* Ca₄GeN₄ in P2₁/c, #14, Ge_N, site 4e at 0.4 0.52 0.61: r2SCAN with HSE06 band edges (remark: further charges may be stable) PL band width W(300 K) for hole capture by the -1 state 0.44 eV
* NiZr₆Cl₁₅ in Im3̄m, #229: r2SCAN bulk modulus K 33 GPa
* AgGaGeSe₄ in I4̄, #82: r2SCAN+rVV10 and r2SCAN Raman shift of the strongest line 177 cm^-1, percentage contribution of the strongest mode to the total integrated Raman intensity 48, differential Raman cross section per unit volume of the strongest line 4800 ×10⁻⁹ per cm per sr, Raman efficiency summed over all modes 10000 ×10⁻⁹ per cm per sr, average electronic dielectric constant 7.26
* Cd₄Be₃Si₃O₁₂Te in P4̄3n, #218: r2SCAN Raman shift of the strongest line 124 cm^-1, percentage contribution of the strongest mode to the total integrated Raman intensity 25, differential Raman cross section per unit volume of the strongest line 57 ×10⁻⁹ per cm per sr, Raman efficiency summed over all modes 230 ×10⁻⁹ per cm per sr, average electronic dielectric constant 3.40
* FeCoSi₂(102̄) surface in P2₁, #4: r2SCAN surface energy γ 2.2 J/m²
* RuAl(110) on BaO-terminated BaZrO₃(001): r2SCAN+rVV10 (remark: this method failed a lab check: a work of adhesion's change between two substrates) ideal work of separation (W_sep) 0.99 J/m², W_adh (upper limit 2 × metal surface energy) 0.99 J/m², Young contact angle θ_Y 129 deg
* ScPdAu6 in C2/m: r2SCAN heat of formation -0.4 eV/atom
* a-SiAlCaOx (Si:Al:Ca = 48:27:25): r2SCAN (remark: a learned potential made the glass) total dielectric constant (electronic + ionic) 6.69
* ZrAl₂ in P6₃/mmc, #194: r2SCAN density of electronic states at ε_F 0.24 per eV per atom
* Ba₂PdPtIn₄(100) surface in Amm2, #38, outermost layer a half-occupied layer of BaPd, subsurface In: r2SCAN surface energy γ 0.9 J/m²
* RhGe in Pnma, #62: PBEsol heat of formation -0.6 eV/atom; vs experimental value: formation enthalpy = -113.8 kJ/mol (direct synthesis calorimetry)
* HgZn₂Te₃(331̄) surface in Cc, #9: r2SCAN+rVV10 surface energy γ 0.4 J/m²